Calculated properties

Within DFT (r2SCAN), tetragonal NdVO<sub>4</sub> in I4<sub>1</sub>/amd is found to have a √⟨u²⟩ per Cartesian component for Nd at 298 K of 0.072 Å, a √⟨u²⟩ per Cartesian component for V at 298 K of 0.071 Å and a √⟨u²⟩ per Cartesian component for O at 298 K of 0.101 Å.

monoclinic Sn<sub>2</sub>VF<sub>6</sub> in C2/m was studied in r²SCAN+U+rVV10, where its ΔE<sub>hull</sub> equals 105 meV per atom, its ρ<sub>calc</sub> equals 5.08 g cm⁻³ and its formation energy per atom including spin-orbit coupling equals -2.518 eV atom⁻¹.

crystalline OsPt deposited on amorphous ZrO<sub>2</sub>, with 7 interfacial O atoms per nm² was studied in DFT (r2SCAN) (remark: a learned potential made the glass; this method failed its lab check), where its metal gate effective work function equals 6.126 eV.

Ba2Pt in P42/mnm was studied in DFT (r2SCAN), where its elastic shear modulus equals 11.2 GPa, its Young's modulus (Y) equals 29.3 GPa, its Poisson's ratio ν equals 0.31, its ρ<sub>calc</sub> equals 5.96 g cm⁻³, its inverse volume compressibility equals 25.6 GPa and its elastic anisotropy index Aᵁ equals 0.31.

Within DFT (r2SCAN), trigonal HfZrBiP in P-3m1 is found to have an absolute value of the nuclear quadrupole coupling constant of zirconium of 4.46 MHz, a highest Zr NQR frequency of 1.34 MHz, an EFG V<sub>zz</sub> (Bi) of -14.2 ×10²¹ V/m², a η<sub>Q</sub>(Bi) of 0.00, an absolute value of the nuclear quadrupole coupling constant of bismuth of 145 MHz and a highest Bi NQR frequency of 24.1 MHz.

C8H24In2N2 in P21/c was studied in HSE06+D3, where its calculated lowest direct bandgap equals 5.671 eV.

Within DFT (r2SCAN), Ba3PuZr2O9 in P-3m1 is found to have a ΔE<sub>hull</sub> of 17 meV per atom, an E<sub>coh</sub> of 6.58 eV atom⁻¹, a ρ<sub>calc</sub> of 6.97 g cm⁻³ and a formation energy per atom including spin-orbit coupling of -3.507 eV atom⁻¹.

Within r²SCAN+rVV10, the (110) monoclinic Cd<sub>2</sub>Sb<sub>2</sub>AsCl surface in C2/c is found to have a specific surface energy of 0.39 J/m2.

Within DFT (PBEsol), orthorhombic Rb<sub>3</sub>NbSe<sub>3</sub>Te in Cmc2<sub>1</sub> (Cm ordering, 40% unlike pairs) is found to have a V/N of 36.6 Å³/atom.

TaEuO₄ in P2/c, monoclinic was studied in hybrid DFT (HSE06), where its high-frequency relative permittivity equals 4.24, its refractive index n equals 2.06, its birefringence Δn equals 0.107, its optical reflectivity at photon energies below E<sub>g</sub> equals 0.120 and its electronic polarisability equals 9.45 Å³ per formula unit.

Within r²SCAN+U, triclinic Li<sub>3</sub>MnFe<sub>2</sub>(BO<sub>3</sub>)<sub>3</sub> in P1 is found to have a mean atomic spin moment of manganese including its induced spin density of 5 Bohr magnetons.

cubic ScNbCo<sub>4</sub> in F-43m was studied in AM05, where its electronic density of states near the Fermi level (within about 0.2 eV) equals 1.297 states/eV per atom.

Ba2CuPtGe6 in Amm2 was studied in hybrid DFT (HSE06), where its V/N equals 21.4 Å³/atom.

orthorhombic Al<sub>4</sub>SnS<sub>7</sub> in Pmn2<sub>1</sub> was studied in DFT (r2SCAN), where its bulk modulus K equals 25 GPa.

SrPbSiS4 in P21/m was studied in r²SCAN shifted to the HSE06 gap + spin-orbit coupling, where its calculated energy difference ΔE (absorption onset minus band gap) equals 0.14 eV, its threshold energy for direct absorption of 10 per micrometer equals 3.22 eV, its optical absorption coefficient for vertical transitions at a wavelength of 589 nm equals 0.00 per μm and its ideal solar cell efficiency for a 0.5 μm thick absorber with direct absorption only equals 7.0 %.

AlGaAs<sub>2</sub>(001) covered by Eu was studied in r²SCAN with HSE06 band edges (remark: this method failed a lab check: a barrier's change between two contacts on one III–V crystal; this method failed a lab check: a barrier's change between two nitrides or other such compounds on Si or Ge), where its n-type barrier height equals 0.429 eV and its p-type barrier height equals 1.31 eV.

hexagonal Ca<sub>2</sub>Pt<sub>9</sub>Ga<sub>6</sub> in P6/mmm was studied in DFT (r2SCAN), where its DOS(E<sub>F</sub>) equals 0.33 per eV per atom.

trigonal Ba<sub>3</sub>FeBi<sub>2</sub>O<sub>9</sub> in P-3m1 was studied in DFT (PBEsol), where its calculated E<sub>g</sub> equals 0.00 eV.

Within r²SCAN+rVV10, the tungsten carbide-structured TaN(10−10)/Ir(111) interface (remark: this method failed its lab check) is found to have an ideal work of separation of 2.88 J/m2, a work of adhesion (capped at twice the metal surface energy) of 2.88 J/m2 and an angle of contact of 91 degrees.

In experiments on Rb2KScF6 (I4/m), the highest zone-centre phonon is 506 cm⁻¹ (Raman scattering). Within DFT (r2SCAN), tetragonal Rb<sub>2</sub>KScF<sub>6</sub> in I4/m (remark: without LO-TO splitting) is found to have a highest-frequency Γ mode without LO–TO splitting of 507 cm-1.

triclinic In<sub>2</sub>AlGaSe<sub>6</sub> in P1 was studied in GW (G0W0 from r²SCAN), where its calculated E<sub>g</sub> equals 2.27 eV.

Ba3NiTa2O9 in P-3m1 was studied in r²SCAN+U, where its largest atomic magnetic moment equals 1.74 Bohr magnetons, its magnetic polarization J equals 0.00 T and its energy gain of the FM state over the most stable alternative spin configuration equals -1 meV per magnetic atom.

Experiment gives ZnF2 (P42/mnm) a refractive index of 1.497 (rutile, single crystal). tetragonal ZnF<sub>2</sub> was studied in DFT (r2SCAN) (remark: of the electrons alone, at long wavelengths), where its refractive index n equals 1.55 and its birefringence Δn equals 0.0317.

orthorhombic Y<sub>3</sub>GaO<sub>6</sub> in Cmc2<sub>1</sub> (wavelength: 850, thickness: 1000, diameter: 20, bias: 1, gap: HSE06, bands: semilocal) was studied in HSE06, with r²SCAN's spin-orbit correction, where its calculated absorber energy bandgap (E<sub>g</sub>) in the photodiode equals 5.45 eV.